Computed values

| Compound | Space group | Case | Method | Mean atomic volume [Å³/atom] | lab value |
|---|---|---|---|---|---|
| orthorhombic K3H2F | Immm, #71 | 1.5 GPa | HSEsol+SOC | 19.2 | - |
| PbLu4Bi7Te18 | P-3m1 | - | r²SCAN+rVV10 | 34.2 | - |
| Sc2Co5GaSi2 | P4/mbm | - | r2SCAN | 13.2 | - |
| BaMg10Ag2 | Fmmm | - | r2SCAN | 23.8 | - |
| trigonal LaSrRbBr6 | P-31c, #163 | - | r²SCAN+rVV10 | 40.6 | - |
| monoclinic Mo3S3Se2Te | Cm, #8 | biaxially strained by +0.75% in the (001) plane | HSE06+D3(BJ) | 18.7 | - |
| monoclinic VNbO4 | P2_1/c, #14 | - | r²SCAN+U | 10.8 | - |
| monoclinic Au2ScLuO6 | P2/m, #10 | biaxially strained by +3% in the (100) plane | PBEsol | 13.9 | - |
| HfTeF2 | Pmmn | - | r2SCAN | 15.3 | - |
| orthorhombic Bi3Pd8Sr4Sb | Fmm2, #42 | - | HSE06 | 24.6 | - |
| rhombohedral In4GaAsSb4 | R3m, #160 | +0.5% uniaxial deformation along [0001] | PBEsol | 32.4 | - |
| hexagonal diamond Si | P63/mmc | +1% biaxial strain in the (11-20) plane | SCC-DFTB (tight binding) | 20.7 | unstrained Si (Fd-3m): volume 20.02 Å³/atom (diffraction) |